Q: What does r²SCAN give for NbTaLa2Se8 in C2, monoclinic?
A: The formation energy from the elements is -1.39 eV/atom.

Q: What does r²SCAN give for ordered SrIn0.2Ga0.8 in P4/mmm, tetragonal?
A: The plasma energy is 1.68 eV, the √⟨v_F²⟩ is 3.62 ×10⁵ m/s, the ρ_0λ product is 72.1 ×10⁻¹⁶ Ω m², the minimum unscreened plasma frequency is 1.31 eV, the ω_p,max is 1.83 eV and the product of resistivity and electron mean free path along the most favourable axis is 62.8 ×10⁻¹⁶ Ω m².

Task: estimate the r²SCAN result for CaMgGe in Pnma.
Answer: vibrational free energy at 50 K 32 meV/atom, vibrational free energy at 100 K 29 meV/atom, vibrational free energy at 200 K 11 meV/atom, vibrational free energy at 298 K -17 meV/atom, vibrational free energy at 600 K -146 meV/atom and vibrational free energy at 1000 K -376 meV/atom

Task: estimate the r²SCAN result for Mo4W5Ta4 in C2/m, monoclinic.
Answer: ε_1 at 633 nm -2.3 and Im(ε) at 633 nm 25

Q: What does HSE give for the complex formed by a scandium substitutional on hafnium and a tungsten substitutional on hafnium in ordered Hf0.5Zr0.5O2 in Pc, monoclinic (ordered mixed crystal)?
A: The net spin moment at charge +2 is 1 μB, the net spin moment at charge +1 is 0 μB, the net spin moment at charge 0 is 1 μB, the net spin moment at charge -1 is 2 μB and the net spin moment at charge -2 is 3 μB.

Q: What does r²SCAN give for Tc8N in P-3m1, trigonal?
A: The formation energy from the elements is -0.08 eV/atom.

Task: estimate the r2SCAN+rVV10 result for ThPm3Rb3Se8 in R-3m, rhombohedral.
Answer: formation energy from the elements -2.01 eV/atom

Task: estimate the r²SCAN result for a germanium substitutional on oxygen (site 1 of 3) in Sr2SnO4 (strontium orthostannate) in P4_2/ncm, tetragonal (1 out of 16) (remark: doubtful: the moment doesn't fit the electron count, so bands are partly filled on this k-mesh).
Answer: theoretical largest energy gap near the Fermi level 0.694 eV and theoretical electronic gap between occupied and empty levels 0.000 eV
As measured, undoped Sr2SnO4 (Cmce) has an optical gap of 4.6 eV (roughly, at an unstated temperature, by optical absorption).

Task: estimate the HSE06+D3(BJ) result for an isolated sheet of ordered InSe0.5S0.5 in Imm2, orthorhombic (1 layer thick).
Answer: theoretical E_g 2.56 eV

Task: estimate the r2SCAN+rVV10 result for CuLi4At5 in R3m, rhombohedral.
Answer: electron effective mass m* 0.22 mₑ

Q: What does r²SCAN give for Nb2Sr6O11 in P1, triclinic?
A: The largest electro-optic tensor element r_ij is 1.21 pm/V, the largest EO figure of merit n³r is 8.88 pm/V and the highest n³r normalized by the relative permittivity in the field direction is 0.50 pm/V.

Task: estimate the r²SCAN result for Zn3CaBa3 in Cmcm, orthorhombic.
Answer: CIELAB lightness L* 83, CIELAB red-green coordinate a* 0.00, CIELAB b* 5 and C* (CIELAB color) 5

Q: What does r²SCAN give for RhPdMnSe4 in Cm, monoclinic?
A: The bulk modulus is 67 GPa.

Task: estimate the r2SCAN shifted to the HSE06 gap result for Ba2CmO4 in Pbam, orthorhombic.
Answer: theoretical absorption onset relative to the band gap 0.14 eV, photon energy at which the direct absorption coefficient reaches 10 μm⁻¹ 3.39 eV, direct optical absorption coefficient α at λ = 589 nm 7.5 per μm and ideal solar cell efficiency for a 0.5 μm thick absorber with direct absorption only 22.2 %

Q: What does r²SCAN give for a silicon substitutional on arsenic (site 4 of 4) in ordered AlP0.5As0.5 in P1, triclinic (1 out of 8)?
A: The substitution energy is 2.40 eV.

Q: What does r2SCAN+rVV10 with HSE06 band edges give for an iodine substitutional on tellurium in InTe (indium monotelluride) in R3m, rhombohedral (site 3a: 0 0 0.49)?
A: The ZPL energy for hole capture by the -1 charge state is 0.55 eV and the classical activation barrier to radiationless hole capture at a centre of charge -1 is 0.02 eV.